First-principles data

## AlN (space group F-43m), Be on Al's site
r2SCAN with HSE06 band edges results
remark: further charges may be stable
number of unpaired electrons in the 0 charge state: 1
number of unpaired electrons in the -1 charge state: 0.00

## tetragonal TlNpO₃ (space group P4/mbm, no. 127)
r2SCAN+U results
cell volume per atom: 16 Å3/atom

## ZrNI (space group R-3m)
r2SCAN+rVV10 shifted to the HSE06 gap results
long-wavelength limit of the optical refractive index n∞: 2.61
ε∞: 6.84
real part of the complex refractive index at 589 nm: 2.79
birefringence in the long-wavelength limit: 0.020
double refraction for 589 nm light: 0.013
photon energy at which the direct absorption coefficient reaches 1 μm⁻¹: 2.88 eV

## Ti4Ta4SiGe3 (space group Amm2), +1.2% biaxial strain in the (100) plane
MACE-MPA-0 (machine-learned potential) results
minimum optical phonon frequency ω_min at the Γ point (imaginary modes negative): -51.18 cm^-1

## rhombohedral Hf₄C₃S (space group R-3m, no. 166)
DFT-r2SCAN results
absorption cross section per particle volume (C_abs/V) for a small sphere immersed in water, 400 to 700 nm: 16 μm²/μm³
absorption cross section per particle volume (C_abs/V) for a small sphere immersed in water, 700 to 1350 nm: 9.4 μm²/μm³

## rhombohedral YAl₃B₄O₁₂ (space group R32, no. 155), under 16 GPa
DFT-PBEsol results
theoretical energy gap: 5.5 eV
lab value: YAl3B4O12 (R32) at ambient pressure: optical gap 7.29 eV (vacuum-ultraviolet transmission cutoff)

## tetragonal Ca₄GeTe₅ (space group I4, no. 79)
DFT-HSE06 results
strong-absorption onset (α = 10 μm⁻¹): 2.710 eV
reflectivity R(λ = 589 nm): 25.30 %
optical extinction coefficient at a wavelength of 589 nm: 0.000
real part of the complex refractive index at 193 nm: 1.984
optical extinction coefficient at a wavelength of 193 nm: 1.998

## Ruddlesden–Popper Ba₃Sn₂O₇, missing O atom (v_O), 2b site (0, 0, 0.5)
r2SCAN with HSE06 band edges results
remark: further charges may be stable
ZPL position for hole capture by a center of charge +1: 2.60 eV
average phonon energy for hole capture in charge state +1: 50 meV
luminescence peak if a centre of charge +1 captures a hole radiatively: 1.74 eV

## tetragonal CeZrGe₂O₈ (space group I-4m2, no. 119)
DFT-r2SCAN results
cell volume per atom: 13 Å3/atom

## monoclinic Cu₆Zn₃Al (space group P2₁/m, no. 11)
DFT-r2SCAN results
E_form: -0.1 eV atom⁻¹

## orthorhombic Sr₂ZnSbP (space group Cmc2₁, no. 36)
r2SCAN+rVV10 and r2SCAN results
wavenumber of the most intense Raman band: 171 cm^-1
area percentage of the strongest Raman peak: 14
Raman efficiency dS/dΩ of the most intense line: 510 ×10⁻⁹ per cm per sr
summed Raman efficiency ΣS_i (all peaks): 3600 ×10⁻⁹ per cm per sr
⟨ε∞⟩: 8.68

## Ti3Mo (space group Cmcm)
DFT-r2SCAN results
bulk modulus: 139 GPa

## M-HoTaO₄
DFT-r2SCAN results
conduction-band effective mass: 1.50 m_0

## Mg2InAl (space group Pmmm)
DFT-r2SCAN results
ηQ(Al): 0.75
Al quadrupolar coupling constant CQ (absolute value): 2.90 MHz
maximum aluminum nuclear quadrupole resonance (NQR) frequency: 0.800 MHz

## trigonal Ba₂RhAgIn₆ (space group P-3m1, no. 164)
DFT-r2SCAN results
spectral width of the hyperbolic regime: 0.00 eV
mean interband ε″ (800–2500 nm): 35

## monoclinic Ta₂W₃S₁₀ (space group Cm, no. 8)
r2SCAN+D3(BJ) results
E_form: -1.1 eV atom⁻¹

## hexagonal MgCo₆P₄ (space group P-6m2, no. 187)
DFT-r2SCAN results
net spin moment: 0.2 Bohr magnetons per atom

## orthorhombic KTl₄I₅ (space group Immm, no. 71)
r2SCAN+rVV10 results
E_form: -0.9 eV atom⁻¹

## SrSi₆N₈(110) grown on TiO₂(100) (P4₂/mnm), coincidence cell 2
r2SCAN+rVV10 with HSE06 band edges results
valence band offset Ev(film) − Ev(substrate): 1.14 eV
conduction band offset Ec(film) − Ec(substrate): 2.21 eV

## triclinic Sr₂BiV₃O₁₁ (space group P-1, no. 2)
DFT-r2SCAN results
Bi 6s orbital occupancy per atom: 1.8
mean energy of the filled bismuth 6s states measured from the valence band edge: -7.57 eV
Bi 6p orbital occupancy per atom: 1.2
mean energy of the filled bismuth 6p states measured from the valence band edge: -3.92 eV
V 3d orbital occupancy per atom: 2.9
mean energy of the filled vanadium 3d states measured from the valence band edge: -3.31 eV

## rhombohedral Mg₄ZrNb₃N₈ (space group R-3m, no. 166)
DFT-r2SCAN results
electric field gradient Vzz at Zr: -1.07 ×10²¹ V/m²
ηQ(Zr): 0.00
Zr quadrupolar coupling constant CQ (absolute value): 4.55 MHz
maximum zirconium nuclear quadrupole resonance (NQR) frequency: 1.37 MHz
electric field gradient Vzz at Nb: -2.94 ×10²¹ V/m²
ηQ(Nb): 0.59

## trigonal KAsSeO₆ (space group P312, no. 149)
DFT-r2SCAN results
mn* parallel to the (001) plane: 0.56 m_0
electron effective mass along c: 1.3 m_0

## cubic Sc₁₂Fe₆Sb (space group Im-3, no. 204)
DFT-r2SCAN results
cell volume per atom: 20 Å3/atom

## monoclinic BaMg₃TiN₄ (space group Cm, no. 8), Ti-on-Mg antisite defect (Ti_Mg), Wyckoff position 2a (0.65, 0, 0.83)
DFT-HSE06 results
(2+/+) level relative to the valence band maximum: 2.60 eV
(2+/+) level's depth below the conduction band minimum: 0.73 eV